| Formula | Space group | Case | Functional | Remark | Result | measured |
|---|---|---|---|---|---|---|
| CuRuO4 | P21/c | - | r2SCAN+U | - | V_zz(Cu) 13.6 ×10²¹ V/m²; Cu-site field-gradient asymmetry parameter 0.95; Cu quadrupolar coupling magnitude 72.3 MHz; highest nuclear quadrupole resonance frequency of copper 41.3 MHz; V_zz(Ru) 12.4 ×10²¹ V/m²; Ru-site field-gradient asymmetry parameter 0.99 | - |
| Mg2CdZn2Te5 | I-4m2 | - | r2SCAN+rVV10 | - | second-order elastic constant C11 71.2 GPa; second-order elastic constant C12 22.7 GPa; second-order elastic constant C13 37.1 GPa; second-order elastic constant C33 60.2 GPa; second-order elastic constant C44 22.1 GPa; second-order elastic constant C66 10.0 GPa | - |
| orthorhombic LaGaAl2 | Ama2, #40 | - | r2SCAN meta-GGA | - | La 5d partial density of states at the Fermi level per eV per La atom 0.48; La 4f partial density of states at the Fermi level per eV per La atom 0.070; Ga 4s partial density of states at the Fermi level per eV per Ga atom 0.020; Ga 4p partial density of states at the Fermi level per eV per Ga atom 0.21; Al 3p partial density of states at the Fermi level per eV per Al atom 0.22 | - |
| tetragonal MgZr2Sn | P4/mmm, #123 | - | r2SCAN meta-GGA | - | C13 70.72 GPa; C33 132.6 GPa; C44 79.68 GPa; Poisson's ratio from the Hill-averaged bulk and shear moduli 0.270; polycrystalline longitudinal sound velocity 5.024 km s⁻¹; polycrystalline shear wave velocity 2.820 km s⁻¹ | - |
| tetragonal Cs2HgI2F2 | I4/mmm, #139 | - | r2SCAN+rVV10 | - | calculated minimum direct energy gap 2.54 eV; calculated band-gap energy (incl. SOC) 2.11 eV | - |
| monoclinic KFeS2 | C2/c, #15 | - | r2SCAN meta-GGA | - | ΔE to next VB (same spin) 0.21 eV | - |
| YPtZn4 | Cmcm | - | r2SCAN meta-GGA | - | average Bader charge of Y 1.70 e; average Bader charge of Pt -1.36 e; average Bader charge of Zn -0.09 e | - |
| monoclinic LiScGeSe3 | P21/m, #11 | - | r2SCAN+rVV10 | - | electron effective mass along the b axis 0.33 m₀; electron mass 25° off the a-axis 3.2 m₀; electron effective mass at 3° from [101] 29 m₀ | - |
| tetragonal Gd2O3 | P-4m2, #115 | - | r2SCAN meta-GGA | - | max. atomic spin moment m_s 6.745 Bohr magnetons | - |
| tetragonal RbLiMgS2 | I-4m2, #119 | - | r2SCAN meta-GGA | - | hole effective mass in the ab plane 1.9 m₀; m_h* along c 1.1 m₀ | - |
| trigonal TlY(SeO4)2 | P-3m1, #164 | - | HSE06 hybrid DFT | - | calculated minimum direct energy gap 5.99 eV; calculated band-gap energy (incl. SOC) 5.58 eV; calculated min. direct gap (incl. SOC) 5.91 eV | - |
| monoclinic Cu2HfTe3 | C2/m, #12 | substitutional Nb impurity at the Hf site | r2SCAN with HSE06 band edges | - | number of unpaired electrons in the +1 charge state 0.00; number of unpaired electrons in the 0 charge state 1 | - |
| tetragonal Cs2Hg2SnCl4 | I4/mmm, #139 | - | r2SCAN+rVV10 | - | shortest Sn–Cl bond length 2.75 Å; shortest Hg–Hg distance 2.76 Å; shortest Cs–Cl bond length 3.59 Å | - |
| cubic Ni3S4 | Fd-3m, #227 | - | r2SCANh | - | net spin moment 0.0 Bohr magnetons per atom | - |
| Sr2GaGeP | P21/m | holes | r2SCAN+SOC | The undoped crystal's own electrons and holes change the coefficient by 10 μV/K or more up to 10¹⁸ per cm³ at 300 K, up to 10¹⁹ at 600 K and up to 10²⁰ at 900 K, and the second set's often at heavier doping and lower temperature too. Those values hang on the gap, and on giving electrons and holes the same relaxation time. r2SCAN usually makes a gap too narrow. HSE06 gives these bands a gap of 0.39 eV | maximum power factor per unit relaxation time (PF/τ) at 300 K 4.8 ×10¹⁰ W/(m K² s); maximum power factor per unit relaxation time (PF/τ) at 600 K 12 ×10¹⁰ W/(m K² s); maximum power factor per unit relaxation time (PF/τ) at 900 K 17 ×10¹⁰ W/(m K² s) | - |
| rhombohedral Ba6As3N | R-3, #148 | - | HSE06 hybrid DFT | - | calculated energy gap 1.2 eV | - |
| Pr2NiO4 | P42/ncm | (100) surface | r2SCAN+U | - | surface energy 1.2 J m⁻² | - |
| PdSO4 | C2/c | - | r2SCAN meta-GGA | - | second-order elastic constant C44 14.5 GPa; second-order elastic constant C55 39.5 GPa; second-order elastic constant C66 22.8 GPa; second-order elastic constant C15 -22.4 GPa; second-order elastic constant C25 6.5 GPa; second-order elastic constant C35 -27.1 GPa | - |
| trigonal BaSr2MgSi2O8 | P-3m1, #164 | substitutional Li impurity at the Sr site, in the growth that favours it most | r2SCAN with HSE06 band edges | further charges may be stable | formation energy E_f of the defect with charge 0 for a Fermi level at the top of the valence band 1.75 eV; formation energy E_f of the defect with charge -1 for a Fermi level at the top of the valence band 3.09 eV | - |
| triclinic BaRh2F12 | P-1, #2 | - | HSE06+D3(BJ) | - | net spin moment 0.3 Bohr magnetons per atom | - |
| rhombohedral Cs2U3HfO12 | R-3m, #166 | - | r2SCAN meta-GGA | - | hole effective mass in the ab plane 7.9 m₀; m_h* along c 0.91 m₀ | - |
| triclinic C8H10FeO4 | P-1, #2 | - | r2SCAN+rVV10 | - | second-order elastic constant C11 49.8 GPa; second-order elastic constant C12 9.6 GPa; second-order elastic constant C13 9.7 GPa; second-order elastic constant C22 40.8 GPa; second-order elastic constant C23 11.0 GPa; second-order elastic constant C33 27.7 GPa | - |
| monoclinic AuS | C2/m, #12 | at 600 K | r2SCAN+rVV10 | - | median heat-carrier speed in the least thermally conductive direction 0.69 km s⁻¹; median lifetime of the phonons responsible for heat conduction along the hardest heat-flow direction 19 ps | - |
| orthorhombic TaS3 | Cmcm, #63 | - | r2SCAN meta-GGA | - | DOS near E_F (about ±0.2 eV) 0.214 states/eV per atom | - |
| tetragonal Heusler Rh2FeSn | - | - | optB86b-vdW | - | a-axis lattice constant 4.113 Å; unit cell dimension c 7.049 Å | a = 4.15, c = 6.91 Å |
| cubic CoGeSi | F-43m, #216 | - | r2SCAN meta-GGA | - | EPC constant λ 0.500; electron MFP at 300 K 7.363 nm | - |